Computed values

We ran GGA-PBEsol on rock-salt CTa (+0.8% isotropic strain within the (001) plane) and found that its density of states within about 0.2 eV of the Fermi level is 0.318 states/eV per atom, its mean Fermi velocity is 9.512 10⁵ m/s, its Drude plasma energy (mean over directions) is 8.235 eV, its Drude plasma energy (in the basal plane) is 8.233 eV, its Drude plasma energy (along c) is 8.238 eV and its resistivity times mean free path, ρλ (mean over directions) is 6.977 10⁻¹⁶ Ω m². Experimentally, unstrained CTa (Fm-3m) has a plasma energy of 7.9 eV (fit to optical phase data).

When tetragonal hafnium zirconium titanium nitride Hf2ZrTiN4 (space group No. 139) is calculated with r2SCAN+SOC, the density of states within about 0.2 eV of the Fermi level is 0.347 states/eV per atom.

We ran r2SCAN meta-GGA on orthorhombic WMoIrCu intermetallic (space group No. 25) and found that its density of states within about 0.2 eV of the Fermi level is 0.628 states/eV per atom, its mean Fermi velocity is 4.311 10⁵ m/s, its shear modulus (Hill average) is 111.4 GPa, its Young's modulus (Hill average) is 296.3 GPa, its Drude plasma energy (mean over directions) is 5.092 eV and its resistivity times mean free path, ρλ (mean over directions) is 9.465 10⁻¹⁶ Ω m².

We ran GGA-PBE on fluorite-type LaH2 (space group Fm-3m) (+3% biaxial strain in the (001) plane) and found that its density of states within about 0.2 eV of the Fermi level is 0.324 states/eV per atom, its mean Fermi velocity is 5.063 10⁵ m/s, its energy relative to the unstrained cell is 7.002 meV/atom and its mean in-plane stress, positive in tension is 2.455 GPa.

When tetragonal NiRu intermetallic (space group No. 123) is calculated with GGA-PBE, the density of states within about 0.2 eV of the Fermi level is 1.444 states/eV per atom and the mean Fermi velocity is 3.532 10⁵ m/s.

When hexagonal BaAu2 intermetallic (space group No. 191) (-0.5% isotropic strain within the (10-10) plane) is calculated with optB88-vdW, the density of states within about 0.2 eV of the Fermi level is 0.320 states/eV per atom, the mean Fermi velocity is 6.296 10⁵ m/s, the energy relative to the unstrained cell is 0.288 meV/atom and the mean in-plane stress, positive in tension is -0.271 GPa.

When NiZn3 (space group P4/mmm) (on the lattice of NiCu3) is calculated with GGA-PBE, the density of states within about 0.2 eV of the Fermi level is 0.380 states/eV per atom.

We ran SCAN on NbMnSi (space group P-62m) and found that its density of states within about 0.2 eV of the Fermi level is 0.858 states/eV per atom, its spin polarisation near the Fermi level is -39.13 % and its largest spin moment on one atom is 2.669 μB.

When AlB2-type YB2 (space group P6/mmm) (+0.75% biaxial strain in the (10-10) plane) is calculated with GGA-PBEsol, the density of states within about 0.2 eV of the Fermi level is 0.334 states/eV per atom, the mean Fermi velocity is 6.000 10⁵ m/s, the Drude plasma energy (mean over directions) is 5.253 eV, the resistivity times mean free path, ρλ (mean over directions) is 11.26 10⁻¹⁶ Ω m², the energy relative to the unstrained cell is 1.797 meV/atom and the mean in-plane stress, positive in tension is 3.112 GPa.

We ran GGA-PBEsol on TiMo3 (space group Cmmm) and found that its density of states within about 0.2 eV of the Fermi level is 0.873 states/eV per atom, its mean Fermi velocity is 4.550 10⁵ m/s, its shear modulus (Hill average) is 93.54 GPa, its Young's modulus (Hill average) is 247.2 GPa, its Drude plasma energy (mean over directions) is 6.657 eV and its resistivity times mean free path, ρλ (mean over directions) is 6.759 10⁻¹⁶ Ω m².

We ran r2SCAN meta-GGA on AuVOSe (space group Pmm2) and found that its density of states within about 0.2 eV of the Fermi level is 0.453 states/eV per atom, its mean Fermi velocity is 3.855 10⁵ m/s, its spin polarisation near the Fermi level is 26.80 % and its largest spin moment on one atom is 1.514 μB.

When tetragonal strontium rhodium phosphide SrRh2P2 (space group No. 139) is calculated with DFT-LDA, the density of states within about 0.2 eV of the Fermi level is 0.573 states/eV per atom.